## Cl4CuLiMg in Imma
HSE results
computed E_gap: 4.46 eV

## monoclinic Ag2Mo2O7 in P21/c
HSE results
computed E_gap: 3.20 eV
observed: Ag2Mo2O7 (P-1): band gap 2.63 eV (diffuse reflectance)

## antifluorite Rb2Se in Fm-3m, at 1 GPa
HSE results
computed E_gap: 2.89 eV

## rhombohedral perovskite potassium niobate
HSE06@PBE results
computed E_gap: 4.00 eV

## SiTe4Tl2Zn in I-42m
HSE results
computed E_gap: 0.98 eV

## Cu2AuPSe4 in Pmn21
HSE results
computed E_gap: 0.80 eV

## AlAs in F-43m, on the lattice of AlP
HSE06@PBE results
computed E_gap: 1.91 eV
observed: unstrained AlAs (F-43m): band gap 2.2 eV (0 K)

## Rb2WS4 (rubidium tetrathiotungstate) in Pnma
an optimally tuned hybrid with spin-orbit coupling results
computed E_gap: 3.56 eV

## AgGaS2 (silver thiogallate) in I-42d, on the lattice of AgInS2
HSE06@PBE results
computed E_gap: 1.71 eV
observed: unstrained AgGaS2 (chalcopyrite, I-42d): band gap 2.55 eV

## PtSb in P63/mmc, on the lattice of NiSb
r²SCAN results
computed E_gap: 0.00 eV
observed: unstrained PtSb (B8_1, P63/mmc): band gap 0 eV (a metal, no gap)

## zinc-blende ZnO
GGA-PBE results
computed E_gap: 0.63 eV
observed: band gap 3.27 eV (zinc blende)

## CaC2 (calcium carbide) in I4/mmm, +2.4% biaxial strain in the (100) plane, other dimensions held
HSE06@PBE results
computed E_gap: 2.55 eV

## NaCl-type indium monoselenide
r²SCAN results
computed E_gap: 0.00 eV
observed: InSe (ε and β): band gap 1.25 eV (298 K, direct, approximate)

## lonsdaleite silicon, -3% biaxial strain in the (10-10) plane
GGA-PBE results
computed E_gap: 0.00 eV
observed: unstrained Si (4-layer polytype, P63/mmc): band gap 1.2 eV (optical transmission)

## α-Si3N4 in P31c, +1% biaxial strain in the (11-20) plane, other dimensions held
RPBE results
computed E_gap: 4.77 eV
observed: unstrained Si3N4 (P31c): optical gap 5.6 eV (powder, diffuse reflectance edge)

## ordered In0.5Sc0.5N in P-4m2
B3LYP results
computed E_gap: 2.73 eV